DFT-r2SCAN gives Sr5Ca2Sn3N2 (strontium calcium tin nitride) (space group Cmmm, #65) a formation energy relative to the convex hull of 5 meV atom⁻¹, an atomization energy per atom of 3.56 eV atom⁻¹, an electronic DOS g(EF) of 0.10 per eV per atom, a Sommerfeld constant without mass enhancement of 2.8 mJ/(mol K²), a crystal density of 4.53 g/cm3 and a formation energy with SOC of -0.848 eV atom⁻¹. PBEsol+DMFT gives VPt3S3Se5 (space group P3m1) a linear specific heat coefficient γ of 38.38 mJ/(mol K²). DFT-r2SCAN predicts that Y6IrZn5 intermetallic (space group Cmmm, #65) has a formation energy relative to the convex hull of 0.0 meV atom⁻¹, an atomization energy per atom of 3.77 eV atom⁻¹, an electronic DOS g(EF) of 0.61 per eV per atom, a Sommerfeld constant without mass enhancement of 17.3 mJ/(mol K²), a crystal density of 6.61 g/cm3 and a formation energy with SOC of -0.498 eV atom⁻¹. DFT-r2SCAN gives ZrCuZn11 intermetallic (space group C2/m, #12) a formation energy relative to the convex hull of 0.0 meV atom⁻¹, an atomization energy per atom of 2.16 eV atom⁻¹, an electronic DOS g(EF) of 0.19 per eV per atom, a Sommerfeld constant without mass enhancement of 5.7 mJ/(mol K²) and a crystal density of 7.80 g/cm3. r2SCAN+DMFT at 600 K with a fixed double counting gives YCoIn5 intermetallic (space group P4/mmm, #123) a percentage of magnetic-ion-derived states at the poorer edge of the DMFT gap Eg, reported as 0 if Eg is zero or set by a wide band of 0.00 % and an electronic heat capacity coefficient by DMFT of 6.23 mJ/(mol K²). r2SCAN+rVV10 gives amorphous Ge23In17Se60 (remark: a learned potential made the glass) a S_vib at room temperature of 4.93 k_B per atom and a zero-point energy per atom of 25.7 meV atom⁻¹. DFT-r2SCAN predicts that Pd3Cu2Ga intermetallic (space group Cmmm, #65) has a formation energy relative to the convex hull of 14 meV atom⁻¹, an atomization energy per atom of 4.20 eV atom⁻¹, an electronic DOS g(EF) of 0.27 per eV per atom, a Sommerfeld constant without mass enhancement of 3.78 mJ/(mol K²) and a crystal density of 10.55 g/cm3. DFT-r2SCAN predicts that ZrPd (space group Cmcm) has a lowest q = 0 optical phonon frequency ν_opt (minus sign if imaginary) of 103.4 1/cm, an isotropically averaged linear thermal expansion coefficient (TEC) at room temperature of 8.365 ppm/K, a Grüneisen γ(300 K) of 1.704, a Cp (300 K) of 49.62 J/(mol K) and a third-law entropy at 298.15 K of 77.40 J/(mol K). DFT-PBEsol gives MgCd4S5 (space group I-4m2) a lowest q = 0 optical phonon frequency ν_opt (minus sign if imaginary) of 38.08 1/cm, a mean electronic dielectric constant ε∞ of 5.811, an isotropically averaged linear thermal expansion coefficient (TEC) at room temperature of 2.963 ppm/K, a Grüneisen γ(300 K) of 0.346, a Cp (300 K) of 229.3 J/(mol K) and a third-law entropy at 298.15 K of 349.6 J/(mol K). PBEsol+DMFT gives Hf3VCo4 intermetallic (space group P4/mmm, #123) (-1% equibiaxial strain in (001)) a linear specific heat coefficient γ of 38.472 mJ/(mol K²). DFT-r2SCAN gives AsCo2LaSb (space group P4/nmm, #129) a formation energy relative to the convex hull of 137 meV atom⁻¹, an atomization energy per atom of 4.40 eV atom⁻¹, an electronic DOS g(EF) of 0.41 per eV per atom, a Sommerfeld constant without mass enhancement of 4.85 mJ/(mol K²), a crystal density of 8.10 g/cm3 and a formation energy with SOC of -0.636 eV atom⁻¹. r2SCAN, harmonic, at constant volume gives Ni3Be2Zn intermetallic (space group P4/mmm, #123) a constant-volume heat capacity at 298 K (r2SCAN, harmonic approximation) of 123.6 J/(mol K). r2SCAN+rVV10 gives GeSe2Th3 (space group Immm, #71) a formation energy relative to the convex hull of 0.0 meV atom⁻¹, an atomization energy per atom of 6.28 eV atom⁻¹, an electronic DOS g(EF) of 0.65 per eV per atom, a Sommerfeld constant without mass enhancement of 9.12 mJ/(mol K²), a crystal density of 9.60 g/cm3 and a formation energy with SOC of -1.521 eV atom⁻¹. PBEsol+DMFT gives C3OV4 (space group R-3m, #166) a linear specific heat coefficient γ of 11.440 mJ/(mol K²). r2SCAN+rVV10 predicts that Sc2SbTe (space group P63/mmc) has a S_vib(50 K) of 15.6 J/(mol K), a S_vib(100 K) of 50.4 J/(mol K), a S_vib(200 K) of 106.0 J/(mol K), a S_vib(298 K) of 142.8 J/(mol K), a S_vib(600 K) of 210.8 J/(mol K) and a S_vib(1000 K) of 261.2 J/(mol K). PBEsol+DMFT gives NiZnAs (nickel zinc arsenide) (space group F-43m, #216) a linear specific heat coefficient γ of 3.216 mJ/(mol K²). r2SCAN+rVV10 gives amorphous (Al2O3)0.535(La2O3)0.219(TiO2)0.246 (remark: a learned potential made the glass) a S_vib at room temperature of 2.08 k_B per atom and a zero-point energy per atom of 78.7 meV atom⁻¹. r2SCAN, harmonic, at constant volume gives MgHg2 (space group I4/mmm) a constant-volume heat capacity at 298 K (r2SCAN, harmonic approximation) of 73.2 J/(mol K). PET-MAD, harmonic, at constant volume, on a structure that the potential relaxed and DFT didn't gives Ta2SiO7 (space group C2) a harmonic phonon heat capacity at 298 K calculated with a machine-learned potential of 177 J/(mol K). r2SCAN, quasi-harmonic to first order, at constant pressure, with the electrons' part, if any gives CaHfN2 (calcium hafnium nitride) (space group R-3m, #166) a heat capacity at constant pressure at room temperature (r2SCAN) of 80.4 J/(mol K). DFT-r2SCAN gives Y3CuGa2Al3 intermetallic (space group P-62m, #189) a formation energy relative to the convex hull of 0.0 meV atom⁻¹, an atomization energy per atom of 4.30 eV atom⁻¹, an electronic DOS g(EF) of 0.47 per eV per atom, a Sommerfeld constant without mass enhancement of 9.99 mJ/(mol K²) and a crystal density of 5.14 g/cm3. r2SCAN+rVV10 gives YbInI4 (space group P2/m) a formation energy relative to the convex hull of 24 meV atom⁻¹, an atomization energy per atom of 2.93 eV atom⁻¹, an electronic DOS g(EF) of 1.22 per eV per atom, a Sommerfeld constant without mass enhancement of 17.22 mJ/(mol K²), a crystal density of 5.52 g/cm3 and a formation energy with SOC of -1.137 eV atom⁻¹. r2SCAN+rVV10 predicts that amorphous Ga2O3–SnO2–In2O3 (28.6 mol% Ga2O3, 49.6 mol% SnO2, 21.8 mol% In2O3) (remark: a learned potential made the glass) has a S_vib at room temperature of 2.43 k_B per atom and a zero-point energy per atom of 67.4 meV atom⁻¹. r2SCAN+rVV10 gives Rb3Ce3PuS8 (rubidium cerium plutonium sulfide) (space group R-3m, #166) a formation energy relative to the convex hull of 13 meV atom⁻¹, an atomization energy per atom of 4.99 eV atom⁻¹, an electronic DOS g(EF) of 1.02 per eV per atom, a Sommerfeld constant without mass enhancement of 36.0 mJ/(mol K²) and a crystal density of 4.25 g/cm3. DFT-r2SCAN gives Hf6CoSb2 (hafnium cobalt antimonide) (space group P-62m, #189) a formation energy relative to the convex hull of 0.0 meV atom⁻¹, an atomization energy per atom of 5.84 eV atom⁻¹, an electronic DOS g(EF) of 0.54 per eV per atom, a Sommerfeld constant without mass enhancement of 11.43 mJ/(mol K²), a crystal density of 12.42 g/cm3 and a formation energy with SOC of -0.515 eV atom⁻¹. DFT-r2SCAN predicts that CaCePd2P2 (calcium cerium palladium phosphide) (space group P-3m1, #164) has a formation energy relative to the convex hull of 0.0 meV atom⁻¹, an atomization energy per atom of 4.78 eV atom⁻¹, an electronic DOS g(EF) of 0.67 per eV per atom, a Sommerfeld constant without mass enhancement of 9.54 mJ/(mol K²) and a crystal density of 6.32 g/cm3. PBEsol+DMFT predicts that As2CV2 (space group R-3m, #166) (+1.5% (0001) biaxial strain, out-of-plane dimension fixed) has a linear specific heat coefficient γ of 9.440 mJ/(mol K²). r2SCAN+U gives HoCrO3 (space group Pnma) a S_vib(50 K) of 5.5 J/(mol K), a S_vib(100 K) of 21.0 J/(mol K), a S_vib(200 K) of 57.5 J/(mol K), a S_vib(298 K) of 91.5 J/(mol K), a S_vib(600 K) of 166.0 J/(mol K) and a S_vib(1000 K) of 226.5 J/(mol K). DFT-r2SCAN predicts that orthorhombic CoTe2 has a formation energy relative to the convex hull of 0.0 meV atom⁻¹, an atomization energy per atom of 3.26 eV atom⁻¹, an electronic DOS g(EF) of 0.25 per eV per atom, a Sommerfeld constant without mass enhancement of 1.80 mJ/(mol K²), a crystal density of 7.77 g/cm3 and a formation energy with SOC of -0.160 eV atom⁻¹. In the lab, it shows a cohesive energy of 3.1 eV per atom (marcasite, atomization enthalpy at 298 K, emf cell), a Sommerfeld coefficient of 12.45 mJ/(mol K²) (below 7 K, from the heat capacity, on a single crystal), a density of 8 g/cm³ (marcasite, from X-ray cell) and a formation enthalpy of -19.5 kcal/mol (measured at 603-723 K, corrected to 298 K with estimated heat capacity change, emf cell). r2SCAN+rVV10 predicts that amorphous H50Si32N18 (ρ = 1.859 g/cm³) (remark: a learned potential made the glass) has a S_vib at room temperature of 1.25 k_B per atom and a zero-point energy per atom of 160 meV atom⁻¹. DFT-r2SCAN gives CaIrZnSn intermetallic (space group Amm2, #38) a formation energy relative to the convex hull of 49 meV atom⁻¹, an atomization energy per atom of 3.99 eV atom⁻¹, an electronic DOS g(EF) of 0.47 per eV per atom, a Sommerfeld constant without mass enhancement of 4.40 mJ/(mol K²), a crystal density of 8.34 g/cm3 and a formation energy with SOC of -0.489 eV atom⁻¹. a learned potential, harmonic, at constant volume, on a structure that the potential relaxed and DFT didn't predicts that Cu3STaTe3 (space group R3m, #160) has a harmonic phonon heat capacity at 298 K calculated with a machine-learned potential of 188.8 J/(mol K).